Formula  Symmetry  Case  Method  Result  observed
InB6N4P3  Imm2  -  r²SCAN  volume 9.5 Å³ per atom  -
Ti3Ir2Ge3  P-62m  -  r²SCAN  states at the Fermi level 0.41 per eV per atom  -
MnBC5O5Cl2  Fdd2  -  r2SCAN+U+rVV10  energy above hull 664 meV/atom; density 2.02 g/cm³  -
BaP8  P-1  -  r²SCAN  electron Frohlich coupling 0.512; electron polaron binding 8.3 meV; electron polaron mass 0.69 m_e; hole Frohlich coupling 0.577; hole polaron binding 9.4 meV; hole polaron mass 0.87 m_e  -
CsAlTiO4  Pna21  -  r2SCAN+rVV10  electron self-trapping energy 1.08 eV; depth of the self-trapped electron's level 2.36 eV; depth of the level of an electron self-trapped on Ti 2.36 eV  -
MnTiTe3  R-3  -  r2SCAN+rVV10  sizes of spin moments (with spin-orbit coupling, Mn) 4.21 μB  -
YMn3(BO3)4  R3  -  r2SCAN+U  nearest neighbours (B–O) 1.35 Å; nearest neighbours (Mn–O) 1.91 Å; nearest neighbours (Y–O) 2.29 Å  -
Ga2Al3N5  C2/m  (100) surface, 9.8 Å film  HSEsol  computed band gap 2.96 eV  Ga2Al3N5 (alloy, P63mc): band gap = 5.0 eV (film, 10 K, band-edge photoluminescence peak)
gahnite (ZnAl2O4)  -  -  G0W0@r2SCAN (with r2SCAN's spin-orbit coupling added)  computed least direct gap by G0W0 with spin-orbit coupling 7.22 eV; computed excess of the least direct gap over the band gap by G0W0 with spin-orbit coupling 0.02 eV  -
Tl2WI2Cl4  C2/m  -  r2SCAN+U+rVV10  computed least direct gap 1.38 eV; computed band gap with spin-orbit coupling 1.17 eV  -
CuCd2NpO6  C2/m  -  r2SCAN+U  mean Bader charge (Cu) 1.23 e; mean Bader charge (Cd) 1.34 e; mean Bader charge (Np) 2.78 e; mean Bader charge (O) -1.12 e  -
Hf2Ga  I4/mcm  -  r²SCAN  interband ε2 (3 eV) 15; interband ε2 (5 eV) 7.4  -